Calculated properties

1. InAu₃Sr₄ (Pmm2): r²SCAN shortest Au–In bond length 2.94 angstrom, Au–Au nearest-neighbor distance 2.99 angstrom, shortest Sr–Au bond length 3.25 angstrom
2. CdZn2S2Te (Imm2): RS-DDH+SOC calculated bandgap energy 1.55 eV
3. Sr8Ga16S31 (P1): r2SCAN shifted to the HSE06 gap index of refraction at 589 nm for light polarized perpendicular to the ab-plane 2.25, index of refraction at 589 nm along a principal axis tilted 8° from b 2.36, n(589 nm) at 37° from the a axis 2.47
4. Ga₂Co₅V (I4/mmm): r²SCAN ρλ along the worst axis 30.2 ×10⁻¹⁶ Ω m², transport spin polarization 45 %
5. Bi₂Ag₃Cs₃ (R3̄m): r2SCAN+rVV10 mean atomic volume 37.3 Å^3/atom
6. ordered TaPtGa₀.₅Al₀.₅ (Pm): r²SCAN average Bader volume of Ta 15.0 Å^3, average Bader volume of Pt 28.6 Å^3, average Bader volume of Ga 15.1 Å^3, average Bader volume of Al 7.0 Å^3
7. MgLaGeBr (R3̄m): r2SCAN+rVV10 energy above the hull (EAH) 0.0 meV per atom, E_coh 4.15 eV/atom, mass density 4.56 g/cm^3
8. In₂AuAsTe₂ (I4̄m2): LDA+SOC lowest optical-branch frequency at the BZ center (negative for an imaginary mode) 24.42 cm^-1
9. Nb₂CdBa₃O₉ (P3̄m1): r2SCAN + SOC r2SCAN+SOC band gap 3.47 eV
10. CaF2-type NiSi₂, -0.75% biaxial strain in the (001) plane: PBEsol mean atomic volume 13.0 Å^3/atom [experimental value: unstrained NiSi2 (Fm-3m): volume 13.17 Å³/atom (diffraction)]
11. RbNp(PO4)2 (P-3): r²SCAN Np atomic magnetic moment μ(Np) 1.85 μ_B
12. Sn₄Au₃ (C2/m): r²SCAN Au 5d projected DOS at the Fermi level (states/eV per Au atom) 0.091, Sn 5s projected DOS at the Fermi level (states/eV per Sn atom) 0.087, Sn 5p projected DOS at the Fermi level (states/eV per Sn atom) 0.38
13. Mg₄Sr₃Ge₄ (Immm): r²SCAN (remark: metallic, and in good metals electrons carry most of the heat) electronic thermal conductivity at 300 K from the Wiedemann–Franz law (PBEsol) 7.0 W/(m·K), bulk-to-shear modulus ratio 1.21, longitudinal elastic wave velocity (vl) 5.01 km/s, vt 3.15 km/s, vm 3.46 km/s, Debye temperature 356 K, minimum lattice thermal conductivity 0.75 W/(m·K)
14. BaPt2As2 (P4/nmm): r²SCAN E_form -0.84 eV/atom
15. Mg₂Rb₂H₄ClF (I4/mmm): r2SCAN+D4 harmonic average of the effective mass of holes over crystal directions 0.690 m_e, highest Gamma-point phonon wavenumber of the calculated cell 1077 cm^-1
16. zinc-blende ZnS, +3% shear strain between [110] and [001]: HSE06 calculated direct gap Eg,dir 3.294 eV [experimental value: unstrained ZnS (zincblende, F-43m): band gap 3.66 eV (300 K, direct)]